At the MACE-MPA-0 (machine-learned potential) level, Ti3MoAl4 (#5) (remark: doubtful: the cell is unstable against strain in DFT) shows an arithmetic mean of the Voigt and Reuss shear moduli of 59.25 GPa, an E_VRH of 154.7 GPa, a Poisson's ratio (Hill) of 0.306, a polycrystalline longitudinal sound velocity of 6.815 km/s, an aggregate shear-wave velocity V_S of 3.605 km/s and a Θ_D (elastic) of 477.9 K. At the r²SCAN+U level, Ti2V(PO4)3 (#167) shows a bulk modulus B of 144 GPa. At the r2SCAN level, the (11-21) surface plane of La2Al7 (#164) shows an E_surf of 1.0 J/m². At the r2SCAN level, ZrSnSi (#15) shows a bulk modulus B of 110 GPa. At the r2SCAN level, ordered MgZr0.5Ti0.5N2 (#10) shows a C44 of 159 GPa, a C55 of 129 GPa, a C66 of 141 GPa, a C15 of 27.3 GPa, a C25 of -31.1 GPa and a C35 of -30.9 GPa. According to r2SCAN, Sc2MgPt4Al (#123) has a magnitude of the Al quadrupole coupling constant of 0.631 MHz and a position of the highest-frequency peak in the aluminum NQR spectrum of 0.189 MHz. At the HSE06 level, a S atom occupying a Cl lattice site (SCl) in Sr2CN2ClBr (#8) (1-in-6 replacement) shows a calculated largest energy gap near the Fermi level of 3.329 eV, a calculated E_LUMO − E_HOMO of 1.737 eV and a M_tot per cell of 1 μB. According to r2SCAN, ZrTiCSb (P-6m2) has an average Bader volume of Zr of 13.7 Å^3, an average Bader volume of Ti of 9.9 Å^3, an average Bader volume of C of 14.8 Å^3 and an average Bader volume of Sb of 27.4 Å^3. According to OFR2, a Sb atom occupying a Si lattice site (SbSi) (site 2 of 3) in Ca2Pt3PdSi4 (#21) (1-in-12 replacement) (remark: doubtful: it includes the strain energy of another functional's geometry) has a substitutional energy of 1.1 eV. According to HSE06, SrZnPF (#129) has a calculated electronic band gap of 1.7 eV. According to r2SCAN, K2Ga2O(PO4)2 (#2) has an energy above the ground-state hull of 25 meV per atom, an atomisation energy per atom of 4.99 eV/atom and a ρ of 3.16 g/cm3. At the r²SCAN+rVV10 level, chalcopyrite CdSnAs2 (#122) shows a Wulff shape elongation of 1.02, a flatness of the equilibrium crystal habit of 1, an area-averaged γ of the equilibrium crystal shape (ECS) of 0.71 J/m², a formation energy at a particle size of 5 nm of -0.026 eV/atom, an equilibrium morphology sphericity of 0.97 and an A({001})/A_total from the Wulff construction of 2 %. According to r2SCAN, CuGaCl4 (#112) has a mean atomic volume of 25 Å3/atom. Experiment gives it a volume of 24.90 Å³/atom (288 K, diffraction). According to r2SCAN, CaLaIrCu (Amm2) has a R(450 nm) of 50 %, a R(550 nm) of 50 %, a R(633 nm) of 49 % and a R(650 nm) of 50 %. At the r²SCAN+rVV10 level, ordered MgTe0.8Se0.2 (#156) (T/K = 300) shows a 100 × F_cubic/F_harmonic at classical thermal displacements of 23, a percent of heat-carrying phonon scattering due to four-phonon processes of 16 and a Wigner coherence term as a percentage of total κ_L of 2. At the r²SCAN+rVV10 level, Cs2KAsBr6 (#225) shows an energy above the ground-state hull of 49 meV per atom, an atomisation energy per atom of 2.87 eV/atom and a ρ of 3.88 g/cm3.